Calculated properties

## Na2CeInSe4 (P2/m, No. 10)
HSE06 results
calculated bandgap energy: 1.41 eV

## Sr2AsI (R-3m), +1.5% uniaxial strain along [1-100]
HSE06 results
calculated bandgap energy: 2.20 eV

## Mg3HfZr2Ni6 (Immm, No. 71)
HSE06 results
calculated bandgap energy: 0.00 eV

## Ni5SnAs2 (Immm, No. 71)
r²SCAN results
calculated bandgap energy: 0.00 eV

## LiAg2SO4F (P-42m, No. 111)
TPSS results
calculated bandgap energy: 1.15 eV

## KNaN (C2/m)
r2SCAN+rVV10 results
calculated bandgap energy: 0.00 eV

## Cs2H2FCl3 (Fmm2, No. 42), [100] axis strained uniaxially by +2.4%
LDA results
calculated bandgap energy: 4.72 eV

## Y2Ag2Al3 (C2/m, No. 12)
r²SCAN results
calculated bandgap energy: 0.00 eV

## SrBiO3 (P2_1/c, No. 14)
HSE06 with spin-orbit coupling results
calculated bandgap energy: 1.06 eV

## Pb2ZrSnO6 (Pm, No. 6), (001) plane strained biaxially by +1.5%
HSE06@PBE results
remark: doubtful: the k-points may have missed a band edge, or a crossing of bands
calculated bandgap energy: 3.63 eV

## Ag2CdCl4 (C2/m, No. 12), fixed K2CdCl4 cell
PBEsol+D3(BJ) results
calculated bandgap energy: 1.69 eV

## BaB2S4 (Cc)
HSE06 results
calculated bandgap energy: 3.59 eV

## NiAl2S4 (C2/m), on the lattice of NiCr2S4
HSE06 results
calculated bandgap energy: 0.00 eV

## Sr3CdS4 (Pm-3m)
mBEEF results
calculated bandgap energy: 0.48 eV

## CaMg2Ga2N4 (Cm, No. 8)
r²SCAN results
calculated bandgap energy: 2.18 eV

## BaBiMgF7 (P2_1/c, No. 14)
HSE06 results
calculated bandgap energy: 6.86 eV

## ZnVP2O7 (P21/c)
HSE06 results
calculated bandgap energy: 3.37 eV

## BaMoPO6 (P312, No. 149)
HSE06 results
calculated bandgap energy: 2.29 eV

## (311) antifluorite lithium oxide surface, film thickness 5.5 Å
HISS results
calculated bandgap energy: 4.05 eV
observed: bulk Li2O (Fm-3m): band gap 8.0 eV

## Ca2Pb3O8 (C2/m, No. 12), pressure: 10 GPa
HSE06 results
calculated bandgap energy: 2.78 eV

## Ga2Al2N3P (Cmm2, No. 35)
TPSSh results
calculated bandgap energy: 0.69 eV

## HfTcRuSb (F-43m)
HSE06 results
calculated bandgap energy: 0.23 eV

## Mg4Cd2STe5 (P3m1, No. 156)
LDA results
calculated bandgap energy: 0.00 eV

## Ca2Bi2TiTa2O12 (P1)
HSE06 results
calculated bandgap energy: 3.89 eV